- UO3 (P212121, 298.15 K): Standard enthalpy of formation from the elements of cubic delta-UO3 (Pm-3m, ReO3 type) at 298.15 K and 1 bar, per mole of UO3; negative is exothermic. It is not a transition enthalpy: the same table gives -1223.8 kJ/mol for the stable gamma phase and no value for the P212121 high-pressure phase: value (experimental) -1209.2 kJ/mol
- CaTiO3 (Pnma): Interaction parameter W of the CaTiO3-SrTiO3 enthalpy of mixing, ΔHmix = W x(1-x) per mole of Ca1-xSrxTiO3, relative to orthorhombic CaTiO3 and cubic SrTiO3; positive means that mixing is endothermic (uncertainty 2.0 kJ/mol): value (experimental) 25.3 kJ/mol
- SnO2 (P42/mnm, polycrystal): Enthalpy of mixing of rutile Sn1-xTixO2 at x = 0.47, per mole of formula units, relative to rutile SnO2 and TiO2 (positive = endothermic, tending to unmix); from a regular-solution fit to measured solubility limits, not from calorimetry: value (experimental) 7.1 kJ/mol
- SrTiO3 (Pm-3m): Interaction parameter of the enthalpy of mixing of (CaxSr1-x)TiO3, relative to cubic SrTiO3 and orthorhombic CaTiO3; positive means that mixing is endothermic (uncertainty 2.0 kJ/mol): value (experimental) 25.3 kJ/mol
- TiO2 (I41/amd, powder): Enthalpy of anatase minus that of rutile, per mole of TiO2, by solution calorimetry; positive means the change from anatase to rutile releases heat; uncertainty 0.84 kJ/mol: value (experimental) 3.26 kJ/mol
- AlNi3 (Pm-3m, polycrystal, 1575 K): Partial molar enthalpy of mixing of Al in γ'-(Ni,Pt)3Al with 2.0 at.% Pt replacing Ni (24.3 at.% Al) at 1575 K, per mole of Al, relative to pure liquid Al; negative is exothermic: value (experimental) -200.5 kJ/mol
- WS2 (P63/mmc, powder): Activation energy (a kinetic barrier, not the transition enthalpy) of the irreversible, exothermic conversion of exfoliated-restacked octahedral WS2 (1T', a distorted 1T) to 2H-WS2, which occurs at 207 °C when heated at 5 K/min: value (experimental) 82.4 kJ/mol
- CaTiO3 (I4/mcm): Interaction parameter λ of the enthalpy of mixing of CaTiO3 with SrTiO3, per mole of (Ca,Sr)TiO3, ΔHmix = λx(1−x); positive means endothermic mixing; ±2.0 kJ/mol. One value for the whole solid solution, not for its I4/mcm range alone: value (experimental) 25.3 kJ/mol
- Cu (Fm-3m, polycrystal): Enthalpy of segregation of Bi from the Cu lattice to grain boundaries in the very dilute limit, per mole of Bi (negative means Bi is lower in enthalpy at the boundary than in the bulk; boundary width taken as 0.5 nm): value (experimental) -53.4 kJ/mol
- SiO2 (Fd-3m, 298 K): Enthalpy of low cristobalite (P41212, the room-temperature form of Fd-3m cristobalite) minus that of low quartz (P3221) at 298 K, per mole of SiO2; positive means quartz is the more stable: value (experimental) 2.84 kJ/mol
- HfO2 (Fm-3m, powder): Enthalpy of the transition of HfO2 from monoclinic (P21/c) to tetragonal (P42/nmc), H(tetragonal) minus H(monoclinic), per mole of HfO2 at the high-temperature transition; positive means the monoclinic phase lies lower, here by 8.4 +/- 0.7 kJ/mol. The difference is between these two phases, not relative to fluorite: value (experimental) 8.4 kJ/mol
- LaAlO3 (R-3c): Mean activation energy for the motion of pinned twin walls in rhombohedral LaAlO3, which the authors attribute to pinning by oxygen vacancies; an indirect measure of the oxygen vacancy's migration barrier, not its formation energy (Gaussian spread 10.3 kJ/mol): value (experimental) 84.1 kJ/mol
- Al (Fm-3m): Activation energy for diffusion of dilute (tracer) Sb impurity atoms in fcc Al, per mole of Sb; a positive Arrhenius barrier for migration, not a heat of solution: value (experimental) 121.7 kJ/mol